r²SCAN+U+rVV10 run on NaTiF4 (space group Pbcn) finished: atomic volume = 13.0 Å^3/atom [observed: volume 13.21 Å³/atom (diffraction)]
r²SCAN+rVV10 run on triclinic C12H10CuN12 (space group P-1, #2) finished: atomic volume = 10.3 Å^3/atom [observed: volume 10.92 Å³/atom (293 K, diffraction)]